Computed values

* AlGeTe3 (P-31m): r²SCAN elastic shear modulus 13 GPa, tensile modulus 31 GPa
* tetragonal silver aluminum disulfide (P-4m2), at a pressure of 1.5 GPa: PET-OMat-S (machine-learned potential) volume 21 Å³ per atom [experimental value: AgAlS2 (P3m1) at ambient pressure: volume 18.14 Å³/atom (diffraction)]
* Nb2Rh2InSb (I-42d), electrons: HSE06 + spin-orbit coupling S (300 K, doping 1e+18 cm⁻³) -446 μV/K, S (300 K, doping 1e+19 cm⁻³) -257 μV/K, S (300 K, doping 1e+20 cm⁻³) -102 μV/K, S (300 K, doping 1e+21 cm⁻³) -28 μV/K
* K2CmF7 (C2/c): r²SCAN distance to the convex hull 53 meV atom⁻¹, cohesive energy 4.15 eV atom⁻¹, calculated density 5.14 g/cc, total moment μ_tot 5 μB per formula unit, formation energy with SOC -3.038 eV atom⁻¹
* cubic antiperovskite Mg3SbN: strained cells' levels (r2SCAN, without spin-orbit coupling) DP constant for holes 1.8 eV
* 4H-SiC channel with an a-NbYO4 dielectric: r²SCAN (remark: a learned potential made the glass) ρ (insulator) 4.66 g/cc, insulator ε∞ 4.00
* tetragonal TiZn (P4/mmm): r²SCAN Ti 3d orbital occupancy per atom 3.2, occupied Ti 3d band center relative to the Fermi level -1.46 eV, Zn 3d orbital occupancy per atom 9.9, occupied Zn 3d band center relative to the Fermi level -7.22 eV
* RhIrZn2 (Cm): r²SCAN bulk modulus K 201 GPa